{"compound": "Al3Hf5N", "space_group": "P63/mcm, No. 193", "method": "r2SCAN", "nearest neighbours (Hf–N) [Å]": 2.30, "nearest neighbours (Hf–Al) [Å]": 2.82, "nearest neighbours (Hf–Hf) [Å]": 2.83}
{"compound": "In5TlS6", "space_group": "P21/m, No. 11", "method": "r2SCAN+rVV10 shifted to the HSE06 gap", "refractive index at long wavelengths": 2.73, "electronic permittivity": 7.44, "refractive index at 589 nm": 3.10, "birefringence at long wavelengths": 0.105, "birefringence at 589 nm": 0.433, "onset of direct absorption at 1 per μm [eV]": 2.06}
{"compound": "ZnBeSi2P4", "space_group": "I-4, No. 82", "method": "HSE06, without spin-orbit coupling", "theoretical band gap in the photodiode [eV]": 1.97}
{"compound": "amorphous Nb2O5", "system": "Bi on Nb's site, mean over sites", "method": "HSE06", "remark": "this method missed its lab check; a learned potential made the glass; only 2 of 6 sites gave a value", "vertical level above valence band (charge -3 to -2) [eV]": 2.67, "vertical level below conduction band (charge -3 to -2) [eV]": 1.65}
{"compound": "CrTi7", "space_group": "I4/mmm, No. 139", "method": "HSE06", "energy of formation [eV per atom]": 0.32}
{"compound": "MnOF", "space_group": "P41212", "system": "at 600 K", "method": "r2SCAN+U", "frequency below which heat is carried in 100 nm grains (50%) [cm-1]": 113, "frequency below which heat is carried in 100 nm grains (90%) [cm-1]": 260}
{"compound": "P63cm yttrium indium oxide (10-10) grown on Cmc21 Ag2GeS3(010)", "method": "r2SCAN+rVV10 with HSE06 band edges", "valence offset (film less substrate) [eV]": -1.65, "conduction offset (film less substrate) [eV]": 0.30}
{"compound": "Ba2Ni3Fe8Sb2O22", "space_group": "C2/m", "method": "r2SCAN+U shifted to the HSE06 gap", "theoretical onset above band gap [eV]": 1.29, "onset of direct absorption at 10 per μm [eV]": 3.56, "direct absorption at 589 nm [per μm]": 0.20, "efficiency of an ideal solar cell 0.5 μm thick by direct absorption [%]": 7.1}
{"compound": "211 MAX phase vanadium aluminum carbide", "measured": "resistivity = 25 μΩ cm (300 K)", "method": "r2SCAN", "resistivity at 300 K [μΩ cm]": 19.0}
{"compound": "F-43m TiPtGe(110) grown on I-42d copper indium diselenide (110)", "method": "r2SCAN+rVV10 with HSE06 band edges", "valence offset (film less substrate) [eV]": 0.639, "conduction offset (film less substrate) [eV]": 1.40}
{"compound": "wurtzite ZnO", "space_group": "P63mc", "system": "Al on Zn's site next to N on O's site", "method": "HSE06", "binding energy (positive if they attract) (Al_Zn(+1) + N_O(0) → Al_Zn–N_O(+1)) [eV]": -0.08, "binding energy (positive if they attract) (Al_Zn(+1) + N_O(-1) → Al_Zn–N_O(0)) [eV]": 0.70}
{"compound": "Tl2Pb3Br8", "space_group": "C2/m", "method": "r2SCAN+rVV10", "volume [Å³ per atom]": 38.7}
{"compound": "La3Al on amorphous HfO2", "method": "r2SCAN with HSE06 band edges", "remark": "a learned potential made the glass; doubtful", "hole barrier [eV]": 4.54}
{"compound": "defect chalcopyrite zinc gallium selenide", "space_group": "I-4, No. 82", "method": "r2SCAN", "remark": "signs depend on the cell's orientation", "second-harmonic coefficient (d14) [pm/V]": 35.7, "second-harmonic coefficient (d31) [pm/V]": -2.96}
{"compound": "Hg2Cs2Br2I3Cl", "space_group": "Pm, No. 6", "system": "+1.6% uniaxial strain along [001]", "method": "HSE06", "remark": "doubtful: it relaxed to a cell whose proportions differ from the given one's by over 8%", "mean electron mass [electron masses]": 0.50}
{"compound": "YAgP2Se6", "space_group": "P-31c", "method": "r2SCAN+rVV10", "field gradient Vzz (Ag) [×10²¹ V/m²]": -1.61, "field gradient's asymmetry (Ag)": 0.00, "field gradient Vzz (Y) [×10²¹ V/m²]": -2.77, "field gradient's asymmetry (Y)": 0.00, "field gradient Vzz (P) [×10²¹ V/m²]": -0.037, "field gradient's asymmetry (P)": 0.00}
{"compound": "I41/a BaAu2O4(100) with a R-3m RbTbSe2(10-11) overlayer", "method": "r2SCAN+rVV10", "work of separation [J/m²]": 1.63, "shortest distance across [Å]": 1.85, "interface dipole [eV]": -1.73}
{"compound": "GeAs2O7", "space_group": "P-1", "method": "r2SCAN + spin-orbit coupling", "valence spin splitting [meV]": 0.00, "valence spin splitting coefficient α [eV Å]": 0.00, "conduction spin splitting [meV]": 0.00, "conduction spin splitting coefficient α [eV Å]": 0.00}
{"compound": "manganese(II) hexafluoroarsenate", "space_group": "P-1, No. 2", "method": "r2SCAN+U+rVV10 shifted to the HSE06 gap", "onset of direct absorption at 1 per μm [eV]": 5.93, "theoretical onset above band gap [eV]": 0.50, "onset of direct absorption at 10 per μm [eV]": 6.32, "direct absorption at 589 nm [per μm]": 0.00, "efficiency of an ideal solar cell 0.5 μm thick by direct absorption [%]": 0.0}
{"compound": "In2ZnSr", "space_group": "Cmcm, No. 63", "method": "r2SCAN", "interband ε2 (3 eV)": 16, "interband ε2 (5 eV)": 3.4}
{"compound": "ordered W0.5Mo0.5Se2", "space_group": "P-6m2, No. 187", "method": "r2SCAN and r2SCAN+rVV10", "largest Pockels coefficient [pm/V]": 0.19, "largest n3r [pm/V]": 11.0, "largest n3r over the permittivity along the field [pm/V]": 0.72}
{"compound": "Ga2GeS4", "space_group": "Cccm, No. 66", "method": "r2SCAN", "volume [Å³ per atom]": 21.1}
{"compound": "K3AuS13", "space_group": "P2/c", "method": "r2SCAN+rVV10", "energy of formation [eV per atom]": -0.48}
{"compound": "Ga2In4P5As", "space_group": "P3m1, No. 156", "method": "PBEsol", "bulk modulus [GPa]": 68}